Calculated properties

Formula	Symmetry	System	experimental value	Method	Result
orthorhombic SrCrN3	Cmcm, #63	-	-	r2SCAN+SOC	spin magnetisation 0.17 T
Zr2Co3Cu4	Fmmm	-	-	r2SCAN+SOC	orbital moments (spins along c, Zr) -0.001 μB; orbital moments (spins along b, Zr) -0.005 μB
InAs/InP interface (substrate: InAs0.5625P0.4375(110))	-	-	the interface of InP with InAs: conduction band offset 0.5 eV (InP's edge is the higher)	HSE06+SOC	electron barrier from the first layer into the second 0.318 eV; hole barrier from the first layer into the second 0.426 eV; calculated first layer's gap 0.354 eV; calculated second layer's gap 1.098 eV
orthorhombic Ba4AlSbO8	Cmmm, #65	-	-	the RPA on formation and cohesion (on r2SCAN's orbitals)	cohesive energy by the RPA 5.18 eV per atom; formation energy by the RPA -2.84 eV per atom
hexagonal YbGa2	P63/mmc, #194	-	-	r2SCAN	permittivity at 633 nm (ε1) 24; permittivity at 633 nm (ε2) 45
orthorhombic GdCrO3	Pnma, #62	(1 0 0) face	-	r2SCAN	surface energy 1.69 J/m2
beta-Li3TaO4	C2/c	(021) surface	-	r2SCAN	surface energy 0.88 J/m2
monoclinic Pb2CdUO6	P21/c, #14	-	-	r2SCAN	elastic constant (C44) 43.2 GPa; elastic constant (C55) 36.0 GPa; elastic constant (C66) 32.2 GPa; elastic constant (C15) 14.3 GPa; elastic constant (C25) 11.1 GPa; elastic constant (C35) 15.3 GPa
Ni3C	R-3c	neutral C vacancy, C-rich	-	r2SCAN	unrelaxed formation energy 0.42 eV; change of net moment 0.0 μB
BaScAuS3	Cmcm	Zn substituting for Au, 1 in 6	-	r2SCAN	lattice constant a 3.981 Å; lattice constant b 13.66 Å; lattice constant c 10.04 Å; mean distance from the doped site to its 4 nearest neighbours 2.307 Å; change in volume per atom -0.586 %
glaserite-type Cs3NaMo2O8	-	-	formation enthalpy -3000 kJ/mol for Cs3NaMo2O8 (glaserite type, powder, 298.15 K, solution calorimetry in 2 M HNO3)	r2SCAN	formation energy -2.27 eV/atom
orthorhombic SbPSe3	Pnma, #62	-	-	r2SCAN+rVV10	field gradient Vzz (Sb) -20.7 ×10²¹ V/m²; field gradient's asymmetry (Sb) 0.16; quadrupole coupling size (Sb) 272 MHz; highest NQR line (Sb) 81.1 MHz; field gradient Vzz (P) -1.80 ×10²¹ V/m²; field gradient's asymmetry (P) 0.05